DFT results

Formula & Space group & Case & Method & Remark & Result & measured \\
\hline
tetragonal Mn₆PdAu₂ & I4/mmm, No. 139 & - & r2SCAN & - & largest local moment 4.11 μ_B; J_s 0.00 T; absolute spin polarisation at the Fermi level 0.0 %; E(lowest non-FM order) − E(FM) -185 meV per magnetic atom & - \\
rhombohedral MgCdGe₂O₆ & R3, No. 146 & - & LDA & - & E_f -2.12 eV atom⁻¹ & - \\
tetragonal NiRuIr₂ & I4/mmm, No. 139 & element: Ni & r2SCAN & - & average Ni 2p3/2 screening shift -0.53 eV & - \\
hexagonal CrWN₂ & P6̄m2, No. 187 & spin-paired calculation & r2SCAN & - & E_f -0.33 eV atom⁻¹ & - \\
hexagonal close-packed Li & - & ε_[0001] = -1.5%, uniaxial & PBEsol & - & cell volume per atom 20.0 Å³ per atom & unstrained Li (P63/mmc): volume = 21.34 Å³/atom (78 K, diffraction) \\
SrTl2Pb & P4/mmm & - & r²SCAN, from the optical spectrum & - & ω_p,intra 6.89 eV & - \\
triclinic CuC₂NH₂I & P1̄, No. 2 & - & r²SCAN+rVV10 & - & cell volume per atom 14.7 Å³ per atom & - \\
monoclinic NaMnTe₂ & Pc, No. 7 & - & r2SCAN & - & cell volume per atom 30.9 Å³ per atom & - \\
rock-salt PbS & - & 3 GPa & LDA & - & arithmetic mean of the Voigt and Reuss shear moduli 37.37 GPa; polycrystalline Young's modulus (Hill) 96.72 GPa; single-crystal elastic constant C11 197.8 GPa; single-crystal elastic constant C12 18.63 GPa; single-crystal elastic constant C44 18.87 GPa; Poisson's ratio ν_H in the Hill approximation 0.294 & PbS (Fm-3m) at ambient pressure: shear modulus = 34.3 GPa (treated as isotropic solid), Young's modulus = 70.2 GPa (300 K, from measured sound speeds, ultrasonic pulse-echo), C12 = 29.8 GPa (300 K), Poisson's ratio = 0.276 (isotropic average of measured elastic constants); PbS (galena, Fm-3m) at ambient pressure: C44 = 24.8 GPa (single crystal, 298 K); PbS (rock salt, Fm-3m) at ambient pressure: C11 = 126.1 GPa (300 K) \\
wurtzite AlN & P63mc & - & HSE06 & - & theoretical bandgap energy 5.54 eV & band gap = 6.23 eV (wurtzite) \\
tetragonal MnCoFe₅Ni & P4/mmm, No. 123 & - & PBE & - & magnetic moment 2.17 μ_B/atom & - \\
monoclinic PdRuIrNiSi₈ & P2/m, No. 10 & - & LAK & doubtful: it includes the strain energy of another functional's geometry & E_f -0.21 eV atom⁻¹ & - \\
orthorhombic Ce₂GaB₉ & Cmmm, No. 65 & - & PBEsol & - & average 4f hybridisation strength Δ in the 3 eV window just below E_F 90 meV & - \\
trigonal Cs₂PtC₂ & P3̄m1, No. 164 & - & PBE & - & cell volume per atom 30.2 Å³ per atom & volume = 28.71 Å³/atom (diffraction) \\
tetragonal SmVO₄ & I4₁/amd, No. 141 & - & r2SCAN & - & density 5.22 g/cm^3; energy above the lowest-energy combination of other phases -237 meV atom⁻¹ & - \\
trigonal WSiC₂ & P3m1, No. 156 & - & LDA & - & density of states N(E) averaged over approximately E_F ± 0.2 eV 0.264 states/eV per atom; average electron speed at the Fermi level 4.635 10⁵ m/s & - \\
rhombohedral Cs₃Ag₃As₂ & R3̄m, No. 166 & - & HSE06 & - & theoretical bandgap energy 2.00 eV & - \\
triclinic Mn₄FeCr₃F₂₀ & P1̄, No. 2 & - & r²SCAN+U & - & E_f -2.93 eV atom⁻¹ & - \\
antifluorite Li₂Se & Fm3̄m, No. 225 & 1.5 GPa & GW (G0W0 from PBE) & - & theoretical bandgap energy 4.36 eV & - \\
Li3Nd2ErSe2S4 & P-3m1 & (01-14) surface & r2SCAN & - & surface energy γ 0.46 J/m^2 & - \\
zinc-doped CuGaSe₂ with a dopant concentration of 10^20.7 cm⁻³, annealed at 400 °C after growth at 950 °C, an anion share of 0.9, a copper share of 1 and a hydrogen partial pressure of 10^0 bar & - & - & HSE (33% exact exchange) & - & E_A − E_V 0.0408 eV & - \\
alpha-PtO₂ & P3̄m1, No. 164 & two-dimensional crystal, 2 layers thick & SevenNet-l3i5+D3(BJ) (machine-learned potential) & - & cleaving energy 0.70 J/m^2 & - \\
tetragonal AuI & I4₁/amd, No. 141 & - & HSE06 & - & theoretical bandgap energy 2.29 eV & - \\
tetragonal Yb₂IrIn₈ & P4/mmm, No. 123 & - & PBEsol with the coupling to phonons & - & Sommerfeld coefficient 13.65 mJ/(mol K²) & - \\